We ran r²SCAN+rVV10 on Ta24.6Si4.7O70.8 glass (remark: a learned potential made the glass) and found that its mean Z*_O is -2.36 e, its mean Z*_Si is 4.03 e and its mean Z*_Ta is 6.01 e.
When YZnGa (#194) is calculated with DFT-r2SCAN, the imaginary part of the interband dielectric function at 3 eV is 11 and the imaginary part of the interband dielectric function at 5 eV is 10.
We ran DFT-r2SCAN on chalcopyrite copper gallium diselenide and found that its electron density-of-states effective mass is 0.084 m0, its 300 K effective density of conduction-band states N_C is 6.1e+17 cm^-3, its energy difference between the first and second conduction bands is 1.49 eV, its effective mass of holes is 0.63 m0, its m_h* (DOS) is 0.74 m0 and its valence band effective density of states N_v at 300 K is 1.6e+19 cm^-3. As measured, it has a hole mass of 1.2 m_e.
We ran DFT-r2SCAN on Ca2Cu2Au (#12) and found that its imaginary part of the interband dielectric function at 3 eV is 6.4 and its imaginary part of the interband dielectric function at 5 eV is 3.4.
We ran PBE0 on a La–H defect pair (La(Zr)–H(i)) in baddeleyite (zirconia) and found that its binding energy for La(Zr)^{×} + H(i)^{•} ⇌ (La(Zr)–H(i))^{•} (positive means attraction) is 0.17 eV, its binding energy for La(Zr)′ + H(i)^{•} ⇌ (La(Zr)–H(i))^{×} (positive means attraction) is 0.39 eV and its binding energy for La(Zr)′ + H(i)′ ⇌ (La(Zr)–H(i))′′ (positive means attraction) is 0.13 eV.
We ran DFT-r2SCAN on dibismuth trimolybdenum dodecaoxide (Bi2Mo3O12) (#15) and found that its CBM effective mass is 3.60 m0.
When Al3BC3 (P63cm) (at 300 K) is calculated with DFT-r2SCAN, the median mean free path Λ of thermal energy carriers is 370 nm, the median phonon group velocity (heat-carrying modes) is 5.7 km/s and the median lifetime of heat-carrying phonons is 53 ps.
We ran rMS-RPBEl on Zr5Co (#123) (+4.5% shear strain between [100] and [001]) and found that its density of electronic states g(E) within roughly 0.2 eV on either side of the Fermi level is 1.120 states/eV per atom.
When CsCo2Se2 (#139) is calculated with DFT-r2SCAN, the shear modulus G is 26.5 GPa, the E is 65.1 GPa, the Poisson's ratio σ is 0.23, the mass density is 5.81 g/cm^3, the B is 39.2 GPa and the A_U is 0.10.
When Ir2Al9 (#14) is calculated with DFT-r2SCAN, the V/N is 16 Å3/atom. As measured, Ir2Al9 (P21/c) has a volume of 16.23 Å³/atom (diffraction).
We ran DFT-r2SCAN on BiOF (R-3m) and found that its energy above the ground-state hull is 32 meV per atom, its cohesive energy (E_coh) is 3.91 eV/atom, its mass density is 8.72 g/cm^3 and its ΔE_f with SOC is -1.742 eV/atom. Experiment gives BiOF (zavaritskite, P4/nmm) a density of 9.21 g/cm³ (calculated from X-ray cell).
When Co at the Au position (site 2 of 2) in ScAuO3 (#65) (1 in 6) is calculated with DFT-PBEsol, the calculated HOMO-LUMO energy gap ΔE_HL is 0.000 eV.